Computed values

At the HSE06+BSE level, Br₅ScSn (Immm) shows a binding energy Eb of the lowest-energy direct exciton of 0.474 eV and a refractive index n at 589 nm with electron-hole interaction of 2.645.
At the r2SCAN meta-GGA level, CuS₃Ta (Pnma) (600 K) shows a lattice thermal conductivity κL of 3.6 W/(m K), a monoisotopic lattice thermal conductivity of 3.6 W/(m K), a κ_lat (grain size 100 nm) of 2.3 W/(m K), a lattice thermal diffusivity of 1.8 mm²/s, a volumetric heat capacity at constant volume of 2.02 MJ/(m³ K) and a heat-capacity-weighted anharmonic phonon linewidth as a percentage of frequency of 4.1.
At the r2SCAN meta-GGA level, InS₄ScZn (Imma) (remark: without LO-TO splitting) shows a highest optical phonon frequency at Γ of 363 1/cm.
At the r²SCAN+rVV10 level, K₄P₂Zn (R3̄m) shows a one-dimensional r.m.s. amplitude of vibration of potassium atoms at 298 K of 0.174 angstrom, a one-dimensional r.m.s. amplitude of vibration of zinc atoms at 298 K of 0.136 angstrom and a one-dimensional r.m.s. amplitude of vibration of phosphorus atoms at 298 K of 0.147 angstrom.
At the r²SCAN+rVV10 level, KNbS₂ (R3m) shows a volume per atom of 19.9 A^3/atom. In experiments on KNbS2 (P63/mmc), the volume is 19.65 Å³/atom (diffraction).
According to r2SCAN meta-GGA, B₅MgO₁₀Y (P2₁/c) has an average Bader volume of Y of 12.2 Å^3, an average Bader volume of Mg of 4.9 Å^3, an average Bader volume of B of 1.3 Å^3 and an average Bader volume of O of 12.8 Å^3.
According to r²SCAN+rVV10, Cl₂Zr (P1̄) has a hole effective mass along a direction 14° from [011̄] of 2.2 m0, a hole effective mass along a direction 13° from [011] of 2.6 m0 and a mh* normal to the bc plane of 40 m0.
According to PET-OMat-S+D3(BJ) (machine-learned potential), stibnite S₃Sb₂ (Pnma) (remark: without LO-TO splitting) has a highest optical phonon frequency at Γ of 325 1/cm.
According to dielectric-dependent PBE0, an amorphous Nd₀.₇Dy₀.₃O₁.₅/InAs stack (remark: a learned potential made the glass; this method failed its lab check; 4f levels left out) has a theoretical band gap of the dielectric of 5.024 eV.
According to HSE06 hybrid DFT, BaO₃Ti (C2/m) has a shortest interatomic distance of 1.771 angstrom.
According to r²SCAN with HSE06's shift, glassy Hf₀.₃₈Si₀.₃₂Y₀.₃O₁.₂₅₅N₀.₃₉₆ (remark: a learned potential made the glass) has a theoretical optical band gap Eg from the Tauc plot of 4.317 eV and a RI at 633 nm of 2.032.
At the r²SCAN+rVV10 level, C11H10ClCuN3O2 (P-1) shows a second-order elastic constant C44 of 12.0 GPa, a second-order elastic constant C55 of 5.0 GPa, a second-order elastic constant C66 of 10.6 GPa, a second-order elastic constant C14 of -1.7 GPa, a second-order elastic constant C15 of 0.3 GPa and a second-order elastic constant C16 of -1.0 GPa.
At the r²SCAN+rVV10 level, the (011̄8) face of CdGaSbSe (R3m) (CdGaSb termination above Se, from the bulk band edges) shows a surface EA of 4.34 eV.
According to r2SCAN meta-GGA, monazite-type O₄SeSr has a shear modulus of elasticity of 30.6 GPa, a Young modulus of 78.7 GPa, a Poisson's ratio σ of 0.29, a density ρ of 4.38 g/cc, a bulk modulus of 60.4 GPa and a universal anisotropy index A^U of 0.58. Experimentally, it has a density of 4.23 g/cm³ (monoclinic).
At the r2SCAN meta-GGA level, HfMn₂W (P4/mmm) shows a Mn-site Vzz of 0.46 ×10²¹ V/m², a (Vxx − Vyy)/Vzz at the Mn site of 0.00, a magnitude of the Mn quadrupole coupling constant of 3.70 MHz and a max. NQR freq. (Mn) of 1.11 MHz.
At the r2SCAN meta-GGA level, In₈La₂Mg (P4/mmm) shows a shear modulus of elasticity of 25 GPa and a Young modulus of 64 GPa.
At the r²SCAN+rVV10 level, ScSb3Te6 (R-3m) shows a magnitude of the Sb quadrupole coupling constant of 35.1 MHz and a max. NQR freq. (Sb) of 9.51 MHz.
According to r²SCAN+U, BBa₄Mn₃O₁₀ (Amm2) (remark: without LO-TO splitting) has a highest optical phonon frequency at Γ of 1290 1/cm.
According to DFT (PBEsol), Cr₂Ga₄Lu (I4/mmm) has an E_f of -0.27 eV per atom.
At the r²SCAN+rVV10 level, CeKS₄Si (P2₁) (300 K) shows a 50% quantile of the κL-weighted phonon frequency distribution of 32 1/cm and a 90% quantile of the κL-weighted phonon frequency distribution of 169 1/cm.
At the r2SCAN meta-GGA level, K₃La₂O₆Tl (C2/m) shows a me* (DOS) of 0.69 m0, a CB effective density of states at room temperature of 1.4e+19 cm⁻³, an energy separation between the two lowest conduction bands of 2.86 eV, a hole effective mass mp* of 6.1 m0, a valence band DOS mass of 11 m0 and an effective DOS Nv (T = 300 K) of 9.7e+20 cm⁻³.
At the r²SCAN+rVV10 level, La4CoN (C2/m) shows a density ρ of 6.20 g/cc.
According to r²SCAN+rVV10, Cl₂Cs₂HfI₄ (C2/m) has a total magnetic moment per atom of 0.00 μB/atom.
At the r2SCAN meta-GGA level, CaYZn2 (Fm-3m) shows a density ρ of 4.663 g/cc, a mean nearest-neighbour (NN) spacing of 3.109 angstrom, a cell length a of 7.179 angstrom and a mean Zn-site bond distance (CN = 8) of 3.109 angstrom.